Electron affinity
- chromium: 0.68 eV
- silver: 1.30 eV
- cesium: 0.47 eV
- thorium: 0.61 eV
- rhenium: 0.060 eV
- calcium: 0.025 eV